## C5H9NO4 (Ibam)
r2SCAN+rVV10 results
m*_DOS (electrons): 9.9 m0
effective density of states for electrons at T = 300 K: 7.8e+20 cm⁻³
spacing of the two lowest CBs: 0.00 eV
hole effective mass mh*: 11 m0
valence-band density-of-states effective mass: 16 m0
effective density of states in the valence band at 300 K: 1.5e+21 cm⁻³

## Cu3Fe8O16Zn (P-4m2)
r2SCAN+U results
density: 5.32 g cm⁻³
energy relative to the most stable decomposition products: 72 meV atom⁻¹

## Ni4ZnGa (C2/m)
r2SCAN results
ε2 at 0.5 eV excluding the intraband (Drude) term: 55
ε2 at 0.75 eV excluding the intraband (Drude) term: 40
ε2 at 1 eV excluding the intraband (Drude) term: 34
ε2 at 1.25 eV excluding the intraband (Drude) term: 26
ε2 at 1.5 eV excluding the intraband (Drude) term: 20
ε2 at 2 eV excluding the intraband (Drude) term: 13

## nickel chromite (NiCr2O4) (I41/amd)
r2SCAN+U results
volume per atom: 10.3 Å³ per atom
lab value: volume 10.22 Å³/atom (200 K, diffraction)

## HfSiO4 (I41/amd), F on O's site next to a vacancy of Hf
PBE0 results
remark: F_O–v_Hf(-5) has rearranged away from the named sites; the host may rearrange around F_O–v_Hf(-5); F_O–v_Hf(-5) may not be converged; the host may rearrange around F_O(-1); v_Hf(-4) may not be converged
association energy (F_O (q = -1) + V_Hf (q = -4) ⇌ (F_O–V_Hf) (q = -5), positive means attraction): -0.45 eV

## Ca3Fe2N4 (Imm2)
r2SCAN results
mh* (∥ a): 5.2 m0
effective mass of holes in the b direction: 5.6 m0
effective hole mass along the crystallographic c axis: 9.9 m0

## Ba2Se3 (C2/m)
r2SCAN+rVV10 results
average electron effective mass: 0.37 m0

## Hf2Ag (I4/mmm)
r2SCAN results
bulk modulus B: 121 GPa

## nordenskiöldine (B2CaO6Sn), oxygen self-interstitial (O_i), optimal growth conditions for forming the defect
r2SCAN with HSE06 band edges results
remark: further charges may be stable
defect formation energy at the valence band maximum (q = +1): 2.25 eV
defect formation energy at the valence band maximum (q = 0): 3.15 eV
defect formation energy at the valence band maximum (q = -1): 6.07 eV
defect formation energy at the valence band maximum (q = -2): 9.36 eV

## BaSr2Te2S (C2/c)
PBEsol results
remark: doubtful
average electron effective mass: 0.39 m0

## OP4Pd2S11 (P2)
HSE06 results
average electron effective mass: 0.92 m0

## As3RbSn3 (Pnma)
r2SCAN results
κL along a at 300 K (BTE, r2SCAN): 0.64 W/(m K)
b-axis lattice thermal conductivity at 300 K from the Boltzmann transport equation with r2SCAN: 3.02 W/(m K)
κph ∥ c (300 K, BTE, r2SCAN): 0.24 W/(m K)
phonon mean-free-path at a normalised accumulated thermal conductivity of 0.5 at 300 K (Peierls–Boltzmann equation, r²SCAN): 14.8 nm
average LTC at 300 K excluding isotope scattering, from r2SCAN Boltzmann transport calculations: 1.33 W/(m K)
four-phonon contribution to the total scattering rate of heat-carrying phonons at 300 K (BTE, r2SCAN): 14.9 %